Formula & Space group & measured & Method & Result \\
\hline
Sc$_{2}$HfRh$_{3}$Si$_{3}$ & Amm2 & - & DFT (r2SCAN) & unscreened free-electron (Drude) plasma energy 3.93 eV; minimum Drude plasma frequency over polarization directions 1.78 eV; energy of the lowest plasmon mode 18.25 eV; solar absorptance α$_{s}$ (opaque) 46 %; visible light transmittance of a 10 nm film 28 %; bandwidth of hyperbolic dispersion 0.46 eV \\
HfNb & Imma & - & DFT (r2SCAN) & unscreened free-electron (Drude) plasma energy 4.82 eV; minimum Drude plasma frequency over polarization directions 4.13 eV; energy of the lowest plasmon mode 13.30 eV; plasmonic quality factor −ε$_{1}$/ε$_{2}$ at 633 nm 0.22; solar absorptance α$_{s}$ (opaque) 36 %; visible light transmittance of a 10 nm film 26 % \\
Zr$_{4}$C$_{2}$P & Cmcm & - & DFT (r2SCAN) & unscreened free-electron (Drude) plasma energy 2.86 eV; minimum Drude plasma frequency over polarization directions 2.46 eV; energy of the lowest plasmon mode 18.91 eV; solar absorptance α$_{s}$ (opaque) 49 %; visible light transmittance of a 10 nm film 34 %; bandwidth of hyperbolic dispersion 0.00 eV \\
TiNiRuZn & Pmmm & - & DFT (r2SCAN) & unscreened free-electron (Drude) plasma energy 2.82 eV; minimum Drude plasma frequency over polarization directions 2.45 eV; energy of the lowest plasmon mode 14.82 eV; solar absorptance α$_{s}$ (opaque) 41 %; visible light transmittance of a 10 nm film 13 %; bandwidth of hyperbolic dispersion 0.00 eV \\
Y$_{3}$Mg$_{3}$PtCuAu & P-6 & - & DFT (r2SCAN) & unscreened free-electron (Drude) plasma energy 3.97 eV; minimum Drude plasma frequency over polarization directions 3.37 eV; energy of the lowest plasmon mode 12.45 eV; plasmonic quality factor −ε$_{1}$/ε$_{2}$ at 633 nm 0.48; solar absorptance α$_{s}$ (opaque) 35 %; visible light transmittance of a 10 nm film 28 % \\
SrNiRhP2 & I-4m2 & - & DFT (r2SCAN) & unscreened free-electron (Drude) plasma energy 4.58 eV; minimum Drude plasma frequency over polarization directions 3.28 eV; energy of the lowest plasmon mode 16.30 eV; plasmonic quality factor −ε$_{1}$/ε$_{2}$ at 633 nm 0.33; solar absorptance α$_{s}$ (opaque) 45 %; visible light transmittance of a 10 nm film 50 % \\
CaRhAuSi$_{2}$ & I-4m2 & - & DFT (r2SCAN) & unscreened free-electron (Drude) plasma energy 4.77 eV; minimum Drude plasma frequency over polarization directions 4.70 eV; energy of the lowest plasmon mode 16.38 eV; plasmonic quality factor −ε$_{1}$/ε$_{2}$ at 633 nm 0.65; solar absorptance α$_{s}$ (opaque) 39 %; visible light transmittance of a 10 nm film 44 % \\
AcPdSi$_{3}$ & I4mm & - & DFT (r2SCAN) & unscreened free-electron (Drude) plasma energy 5.00 eV; minimum Drude plasma frequency over polarization directions 2.72 eV; energy of the lowest plasmon mode 15.14 eV; solar absorptance α$_{s}$ (opaque) 43 %; visible light transmittance of a 10 nm film 19 %; bandwidth of hyperbolic dispersion 0.00 eV \\
LaRh3 & P63/mmc & - & DFT (r2SCAN) & unscreened free-electron (Drude) plasma energy 3.58 eV; minimum Drude plasma frequency over polarization directions 3.33 eV; energy of the lowest plasmon mode 10.29 eV; plasmonic quality factor −ε$_{1}$/ε$_{2}$ at 633 nm 0.40; solar absorptance α$_{s}$ (opaque) 35 %; visible light transmittance of a 10 nm film 18 % \\
Y$_{2}$MgIr$_{4}$Ge$_{3}$ & P-4m2 & - & DFT (r2SCAN) & unscreened free-electron (Drude) plasma energy 3.97 eV; minimum Drude plasma frequency over polarization directions 3.56 eV; energy of the lowest plasmon mode 18.71 eV; solar absorptance α$_{s}$ (opaque) 46 %; visible light transmittance of a 10 nm film 26 %; bandwidth of hyperbolic dispersion 0.00 eV \\
Ag$_{2}$ZnGa$_{8}$ & C2/m & - & DFT (r2SCAN) & unscreened free-electron (Drude) plasma energy 5.85 eV; minimum Drude plasma frequency over polarization directions 5.14 eV; energy of the lowest plasmon mode 13.03 eV; plasmonic quality factor −ε$_{1}$/ε$_{2}$ at 633 nm 0.65; solar absorptance α$_{s}$ (opaque) 24 %; visible light transmittance of a 10 nm film 13 % \\
La2Ir3PtGa4 & P-4m2 & - & DFT (r2SCAN) & unscreened free-electron (Drude) plasma energy 3.92 eV; minimum Drude plasma frequency over polarization directions 3.06 eV; energy of the lowest plasmon mode 14.14 eV; solar absorptance α$_{s}$ (opaque) 42 %; visible light transmittance of a 10 nm film 24 %; bandwidth of hyperbolic dispersion 0.00 eV \\
Mg$_{7}$Zr$_{2}$ & P-31m & - & DFT (r2SCAN) & unscreened free-electron (Drude) plasma energy 2.65 eV; energy of the lowest plasmon mode 12.36 eV; plasmonic quality factor −ε$_{1}$/ε$_{2}$ at 633 nm 0.44; solar absorptance α$_{s}$ (opaque) 32 %; visible light transmittance of a 10 nm film 16 %; bandwidth of hyperbolic dispersion 0.00 eV \\
Ta5Pt3 & Cmmm & - & DFT (r2SCAN) & unscreened free-electron (Drude) plasma energy 4.19 eV; minimum Drude plasma frequency over polarization directions 3.30 eV; energy of the lowest plasmon mode 14.28 eV; plasmonic quality factor −ε$_{1}$/ε$_{2}$ at 633 nm 0.27; solar absorptance α$_{s}$ (opaque) 35 %; visible light transmittance of a 10 nm film 20 % \\
CaB2C & P42/mbc & - & DFT (r2SCAN) & unscreened free-electron (Drude) plasma energy 2.34 eV; minimum Drude plasma frequency over polarization directions 1.58 eV; energy of the lowest plasmon mode 18.31 eV; solar absorptance α$_{s}$ (opaque) 59 %; visible light transmittance of a 10 nm film 62 %; bandwidth of hyperbolic dispersion 0.00 eV \\
La$_{3}$YCu$_{2}$ & Pmc2$_{1}$ & - & DFT (r2SCAN) & unscreened free-electron (Drude) plasma energy 2.66 eV; minimum Drude plasma frequency over polarization directions 1.88 eV; energy of the lowest plasmon mode 11.25 eV; plasmonic quality factor −ε$_{1}$/ε$_{2}$ at 633 nm 0.33; solar absorptance α$_{s}$ (opaque) 38 %; visible light transmittance of a 10 nm film 23 % \\
Ba2AgO2Cl2 & I4/mmm & - & DFT (r2SCAN) & unscreened free-electron (Drude) plasma energy 2.63 eV; minimum Drude plasma frequency over polarization directions 0.05 eV; energy of the lowest plasmon mode 1.49 eV; onset of interband transitions 1.95 eV; width of the transparency window above the plasmon 0.46 eV; solar absorptance α$_{s}$ (opaque) 74 % \\
Ta$_{4}$Nb$_{3}$Mo$_{4}$ & C2/m & - & DFT (r2SCAN) & unscreened free-electron (Drude) plasma energy 5.95 eV; minimum Drude plasma frequency over polarization directions 5.62 eV; energy of the lowest plasmon mode 10.63 eV; plasmonic quality factor −ε$_{1}$/ε$_{2}$ at 633 nm 0.16; solar absorptance α$_{s}$ (opaque) 33 %; visible light transmittance of a 10 nm film 18 % \\
Y$_{3}$RuGa & Fmmm & - & DFT (r2SCAN) & unscreened free-electron (Drude) plasma energy 2.92 eV; minimum Drude plasma frequency over polarization directions 2.80 eV; energy of the lowest plasmon mode 12.86 eV; solar absorptance α$_{s}$ (opaque) 44 %; visible light transmittance of a 10 nm film 24 %; bandwidth of hyperbolic dispersion 0.00 eV \\
Fe$_{4}$NiPt$_{5}$ & P4/mmm & - & DFT (r2SCAN) & unscreened free-electron (Drude) plasma energy 6.50 eV; minimum Drude plasma frequency over polarization directions 5.53 eV; energy of the lowest plasmon mode 23.29 eV; solar absorptance α$_{s}$ (opaque) 35 %; visible light transmittance of a 10 nm film 15 %; bandwidth of hyperbolic dispersion 0.00 eV \\
cubic PbVO$_{3}$ & Pm-3m & - & r²SCAN+U & unscreened free-electron (Drude) plasma energy 3.16 eV; energy of the lowest plasmon mode 1.17 eV; width of the transparency window above the plasmon 0.68 eV; solar absorptance α$_{s}$ (opaque) 69 %; visible light transmittance of a 10 nm film 68 %; mean ε2 over 800–2500 nm (interband only, no Drude term) 0.68 \\
PdTe$_{2}$ & C2/m & PdTe2 (P-3m1): plasma energy 4.5 eV (roughly, in the basal plane, at a low temperature, from the optical conductivity's spectral weight, on a single crystal) & r²SCAN+rVV10 & unscreened free-electron (Drude) plasma energy 3.86 eV; minimum Drude plasma frequency over polarization directions 3.18 eV; plasmonic quality factor −ε$_{1}$/ε$_{2}$ at 633 nm 0.46; solar absorptance α$_{s}$ (opaque) 35 %; visible light transmittance of a 10 nm film 24 %; mean ε2 over 800–2500 nm (interband only, no Drude term) 45 \\
Ca$_{2}$ScPd$_{3}$ & P4/mmm & - & DFT (r2SCAN) & unscreened free-electron (Drude) plasma energy 5.07 eV; minimum Drude plasma frequency over polarization directions 4.96 eV; energy of the lowest plasmon mode 10.15 eV; plasmonic quality factor −ε$_{1}$/ε$_{2}$ at 633 nm 1.2; solar absorptance α$_{s}$ (opaque) 33 %; visible light transmittance of a 10 nm film 50 % \\
Sc$_{3}$Ni$_{2}$Ga$_{9}$ & Immm & - & DFT (r2SCAN) & unscreened free-electron (Drude) plasma energy 3.77 eV; minimum Drude plasma frequency over polarization directions 2.48 eV; energy of the lowest plasmon mode 14.87 eV; solar absorptance α$_{s}$ (opaque) 43 %; visible light transmittance of a 10 nm film 17 %; bandwidth of hyperbolic dispersion 0.00 eV \\